{"formula": "ZrTiSi", "sg": "I4/mmm", "xc": "PBEsol+DMFT", "Sommerfeld parameter γ [mJ/(mol K²)]": 8.319}
{"formula": "Al1 Mo1 Rh2", "sg": "P4/mmm, tetragonal", "xc": "PBEsol+DMFT", "Sommerfeld parameter γ [mJ/(mol K²)]": 3.620}
{"formula": "ordered Mg₀.₇₅Zn₀.₂₅ZrRh", "sg": "I4mm, tetragonal", "xc": "PBEsol+DMFT", "Sommerfeld parameter γ [mJ/(mol K²)]": 4.125}
{"formula": "Nb2Co3Cu", "sg": "R-3m", "xc": "PBEsol+DMFT", "Sommerfeld parameter γ [mJ/(mol K²)]": 22.104}
{"formula": "TiWN2", "sg": "I41/amd", "xc": "PBEsol+DMFT", "Sommerfeld parameter γ [mJ/(mol K²)]": 5.164}
{"formula": "Cu1 Pt2", "case": "(0001) thin film, about 13 Å thick, with Pd for the outermost Pt", "xc": "PBEsol+DMFT", "Sommerfeld parameter γ [mJ/(mol K²)]": 7.494}
{"formula": "Ag2 Ga1 Ti1", "sg": "P6₃/mmc, hexagonal", "xc": "PBEsol+DMFT", "Sommerfeld parameter γ [mJ/(mol K²)]": 9.196}
{"formula": "Co2 Cu3 Ni1 Sn2", "sg": "Pm, monoclinic", "case": "-1% uniaxial strain along [001]", "xc": "PBEsol+DMFT", "Sommerfeld parameter γ [mJ/(mol K²)]": 28.400}
{"formula": "Mn1 Ni3 Se3 Te1", "sg": "R3m, rhombohedral", "xc": "PBEsol+DMFT", "Sommerfeld parameter γ [mJ/(mol K²)]": 11.488}
{"formula": "VCo6Ge", "sg": "P4/mmm", "xc": "PBEsol+DMFT", "Sommerfeld parameter γ [mJ/(mol K²)]": 56.368}
{"formula": "FeB-type titanium monosilicide (TiSi)", "xc": "PBEsol+DMFT", "Sommerfeld parameter γ [mJ/(mol K²)]": 1.358}
{"formula": "Cl1 Cu1 I1", "sg": "P1̄, triclinic", "xc": "PBEsol+DMFT", "Sommerfeld parameter γ [mJ/(mol K²)]": 2.481}
{"formula": "As3 Ge1 Ti2", "sg": "P4̄m2, tetragonal", "xc": "PBEsol+DMFT", "Sommerfeld parameter γ [mJ/(mol K²)]": 5.484}
{"formula": "C1 N1 Ti1 V1", "sg": "R3m, rhombohedral", "xc": "PBEsol+DMFT", "Sommerfeld parameter γ [mJ/(mol K²)]": 4.920}
{"formula": "Ge1 Mn4 Os1", "sg": "Cmmm, orthorhombic", "xc": "PBEsol+DMFT", "Sommerfeld parameter γ [mJ/(mol K²)]": 62.88}
{"formula": "Hf3FeRh2", "sg": "P4/mmm", "xc": "PBEsol+DMFT", "Sommerfeld parameter γ [mJ/(mol K²)]": 21.126}
{"formula": "TiAl3-type VPt₃", "case": "+0.75% uniaxial strain along [110]", "xc": "PBEsol+DMFT", "Sommerfeld parameter γ [mJ/(mol K²)]": 16.536}
{"formula": "Fe1 Si2 Ta2", "sg": "P4/mbm, tetragonal", "case": "at 4 GPa", "xc": "PBEsol+DMFT", "Sommerfeld parameter γ [mJ/(mol K²)]": 2.215}
{"formula": "Fe (iron)", "sg": "Fm3̄m, cubic", "case": "at 5 GPa", "measured": "Fe (Im-3m) at ambient pressure: Sommerfeld coefficient 4.98 mJ/(mol K²) (low temperature, low-temperature heat capacity)", "xc": "PBEsol+DMFT", "Sommerfeld parameter γ [mJ/(mol K²)]": 7.117}
{"formula": "Al2 Co2 Pt1 Ti1", "sg": "Amm2, orthorhombic", "case": "on the lattice of TiCo2NiAl2", "xc": "PBEsol+DMFT", "Sommerfeld parameter γ [mJ/(mol K²)]": 14.838}
{"formula": "MnP-type nickel monosilicide (NiSi)", "sg": "Pnma, orthorhombic", "case": "-3% uniaxial strain along [001]", "measured": "unstrained NiSi (Pnma): Sommerfeld coefficient 1.73 mJ/(mol K²)", "xc": "PBEsol+DMFT", "Sommerfeld parameter γ [mJ/(mol K²)]": 1.302}
{"formula": "Co5 Pt2", "sg": "C2/m, monoclinic", "xc": "PBEsol+DMFT", "Sommerfeld parameter γ [mJ/(mol K²)]": 105.21}
{"formula": "Hf3 Si1", "case": "(111) thin film, about 7 Å thick, with Ti for the outermost Hf", "xc": "PBEsol+DMFT", "Sommerfeld parameter γ [mJ/(mol K²)]": 18.588}
{"formula": "Au5 Pd1", "sg": "P4/mmm, tetragonal", "xc": "PBEsol+DMFT", "Sommerfeld parameter γ [mJ/(mol K²)]": 4.182}
{"formula": "Ti2Li", "sg": "I4/mmm", "xc": "PBEsol+DMFT", "Sommerfeld parameter γ [mJ/(mol K²)]": 5.802}
{"formula": "Ni8CuAg", "sg": "P4/m", "xc": "PBEsol+DMFT", "Sommerfeld parameter γ [mJ/(mol K²)]": 220.0}
{"formula": "C5 Mo2 Ta1 W2", "sg": "P3m1, trigonal", "xc": "PBEsol+DMFT", "Sommerfeld parameter γ [mJ/(mol K²)]": 7.48}
{"formula": "Mo1 V1", "sg": "Fd3̄m, cubic", "xc": "PBEsol+DMFT", "Sommerfeld parameter γ [mJ/(mol K²)]": 4.482}
{"formula": "VSi2", "sg": "Cmcm", "measured": "VSi2 (P6222): Sommerfeld coefficient 6.06 mJ/(mol K²) (low-temperature specific heat)", "xc": "PBEsol+DMFT", "Sommerfeld parameter γ [mJ/(mol K²)]": 4.953}
{"formula": "Pt1 Ru1 Zn1 Zr1", "sg": "F4̄3m, cubic", "xc": "PBEsol+DMFT", "Sommerfeld parameter γ [mJ/(mol K²)]": 1.168}
{"formula": "Al5 Co2 Cu1 Ru2(110) surface", "sg": "P4/mmm, tetragonal", "case": "4.2 Å film", "xc": "PBEsol+DMFT", "Sommerfeld parameter γ [mJ/(mol K²)]": 40.32}
{"formula": "orthorhombic TiNiSi", "sg": "Pnma", "xc": "PBEsol+DMFT", "Sommerfeld parameter γ [mJ/(mol K²)]": 0.915}